| compound | space group | method | result | lab value |
|---|---|---|---|---|
| lithium magnesium germanate | Pmn2<sub>1</sub>, No. 31 | DFT (PBE) | ρ<sub>calc</sub> 3.25 g/cm3; decomposition energy ΔE<sub>d</sub> (compound minus competing phases) -25 meV atom⁻¹; E<sub>coh</sub> 4.79 eV atom⁻¹ | - |
| Y2Tl5O2 | I4/mmm | r²SCAN+rVV10 | net magnetic moment μ 0.0 μ_B/atom | - |
| TiLi<sub>2</sub>Cl<sub>5</sub> | P2/m, No. 10 | DFT (r2SCAN) | ρ<sub>calc</sub> 2.37 g/cm3; decomposition energy ΔE<sub>d</sub> (compound minus competing phases) 43 meV atom⁻¹; E<sub>coh</sub> 3.74 eV atom⁻¹ | - |
| Ac<sub>2</sub>BaP<sub>2</sub> | P4/nmm, No. 129 | DFT (r2SCAN) | computed VBM–CBM gap 0.0 eV | - |
| InZnEu | P6<sub>3</sub>/mmc, No. 194 | DFT (r2SCAN) | net magnetic moment μ 2.4 μ_B/atom | InZnEu (alloy, Imma): saturation moment per atom 2.333 μB (in a saturating field, 5 K, magnetisation) |
| Tl<sub>4</sub>Te<sub>3</sub>S<sub>8</sub> | R-3m, No. 166 | DFT (PBE) | net magnetic moment μ 0.0 μ_B/atom | - |
| CsCl-type AlIr | - | DFT (PBE) | mean atomic volume 14 Å^3/atom | - |
| Lu4Ag3F15 | P-6 | hybrid DFT (HSE06) | net magnetic moment μ 0.0 μ_B/atom | - |
| Os<sub>3</sub>Ge<sub>7</sub> | Im-3m, No. 229 | DFT (PBE) | mean atomic volume 17 Å^3/atom | - |
| Mn2FeO6 | P3 | r²SCAN+U | formation energy from the elements -1.6 eV atom⁻¹ | - |
| manganese iodide | Pnnm, No. 58 | hybrid DFT (HSE06) | computed VBM–CBM gap 3.2 eV | MnI2 (P-3m1): band gap 4.4 eV (film, 1 layer, scanning tunnelling microscopy and spectroscopy) |
| BaSbO<sub>3</sub> | P-1, No. 2 | hybrid DFT (HSE06) | computed smallest valence-to-conduction band separation at the same k-point 3.05 eV; computed band-gap energy (incl. SOC) 2.18 eV | BaSbO3 (breathing-distorted cubic perovskite, Fm-3m): smallest direct gap 2.54 eV (powder, 300 K, diffuse reflectance spectroscopy) |
| AgK<sub>2</sub>P | Cmcm, No. 63 | hybrid DFT (HSE06) | net magnetic moment μ 0.0 μ_B/atom | - |
| PdMnLa<sub>2</sub>O<sub>6</sub> | P2<sub>1</sub>/c, No. 14 | DFT (r2SCAN) | net magnetic moment μ 0.0 μ_B/atom | - |
| 3R-TaS2 | R3m | r²SCAN+rVV10 | maximum local magnetic moment 0.31 μB; absolute spin polarisation at the Fermi level 55 % | - |
| Nb2CCl2 | R-3m | r²SCAN+D3 | computed VBM–CBM gap 0.0 eV | Nb2CCl2 (MXene): band gap 0 eV (a metal, no gap) |